According to r2SCAN+rVV10, Br1 H2 I2 Rb1 in Cm has a V/N of 32.5 A^3/atom. According to HSE06 hybrid DFT, HgBeCl3 in P-1 has a calculated minimum direct energy gap of 3.96 eV. According to rev-vdW-DF2, Ba2ZnP2 in Ibam has a magnetic moment of 0.00 μ_B/atom. According to optB88-vdW, Al1 B1 N2 in P-4m2 has a V/N of 8.2 A^3/atom. At the PBEsol+D3 level, an ultrathin sheet of Bi1 Sb1 Te3 in C2/m (2 layers) shows a CBM depth below vacuum of 4.21 eV. At the r2SCAN+rVV10 level, As1 Po2 Zr2 in R-3m shows a V/N of 27.4 A^3/atom. According to DFT (PBEsol), RhPtCuAl3 intermetallic in P4mm has an out-of-plane (c-axis) ρλ product of 16.70 10⁻¹⁶ Ω m². At the DFT-LDA level, beta-Ni3Sb in Fm-3m (compare: mixture) shows a volume V calculated within the local density approximation (LDA) of 12.10 A^3/atom and an E_f (LDA) of -0.139 eV atom⁻¹. Measurements on Ni3Sb (Pmmn) find a volume of 13.02 Å³/atom (diffraction). Measurements on Ni3Sb (δ, Pmmn) find a formation enthalpy of -75.3 kJ/mol.